Simulation summary

rhombohedral RbGeCl3 (R3m) was studied in r2SCAN+rVV10, where its magnetization M equals 0.00 μ_B/atom.
orthorhombic NiCoMg (Cmcm) was studied in r2SCAN meta-GGA, where its maximum local moment m_max equals 1.81 μ_B, its μ0M equals 0.62 T, its abs(P(EF)) equals 40 % and its E(lowest non-FM order) − E(FM) equals 17 meV per magnetic atom.
trigonal PtNi2Mn3Sb3 (P3m1) was studied in r2SCAN meta-GGA, where its magnetization M equals 1.37 μ_B/atom.
cubic InP (F-43m) (uniaxially strained by -0.5% along [111]) was studied in DFT (PBEsol), where its lattice parameter a equals 5.869 Å, its theoretical density equals 4.791 g/cc, its nearest-neighbor distance averaged over all atoms equals 2.538 Å, its min. P–1NN distance equals 2.538 Å, its maximum first-shell P–neighbour separation r_max equals 2.542 Å and its average Poisson strain equals 0.118 %. In experiments on unstrained InP (F-43m), the density is 4.787 g/cm³ (300 K). In experiments on unstrained InP (zinc blende, F-43m), a = 5.86 Å (powder XRD).
Within r2SCAN meta-GGA, tetragonal Ti5Te4 (I4/m) is found to have a fraction of incident solar radiation absorbed by a flat surface of 50 %, a quasi-static Q_LSPR (−ε1/ε2) at 800 nm of 0.14, a reflectance at 800 nm of 53 % and a T_vis (daylight, 10 nm thick film) of 42 %.
Within r2SCAN meta-GGA, InF3 (R-3c) is found to have a theoretical density of 4.82 g/cc, a signed distance to the hull of all other phases (positive above) of -919 meV per atom and an atomisation energy per atom of 4.06 eV/atom. As measured, InF3 (R-3c) has a density of 4.39 g/cm³ (hexagonal, 298 K) and a cohesive energy of 4.31 eV per atom (heats of formation).
Within r2SCAN+rVV10, NaAsTe2 (R-3m) is found to have a theoretical density of 5.21 g/cc and an atomisation energy per atom of 2.70 eV/atom.
Within DFT (PBEsol), gamma-AgMgSb is found to have a bulk modulus K of 67 GPa.
cubic Tc2ZrHf (Fm-3m) was studied in r2SCAN meta-GGA, where its cell volume per atom equals 17.4 A^3/atom.
orthorhombic Sn2IrCa (Cmcm) was studied in r2SCAN meta-GGA, where its fraction of incident solar radiation absorbed by a flat surface equals 48 %, its quasi-static Q_LSPR (−ε1/ε2) at 633 nm equals 0.00, its reflectance at 633 nm equals 45 %, its T_vis (daylight, 10 nm thick film) equals 29 %, its difference in %R between polarizations (λ = 633 nm) equals 10 points and its avg. imaginary dielectric constant from band-to-band transitions (800–2500 nm) equals 22.3.
Within Stillinger-Weber (force field), wurtzite ZnS (P63mc) (+1% biaxial strain in the (0001) plane) is found to have an E_strain of 1.129 meV per atom and an average in-plane stress (σxx + σyy)/2 (tensile > 0) of 0.910 GPa.
monoclinic BeOHF (Cc) was studied in DFT (PBEsol), where its max. clamped-film piezoelectric constant e31,f equals 0.55 C/m2 and its max. harvester FoM e31,f²/ε equals 6.3 GPa.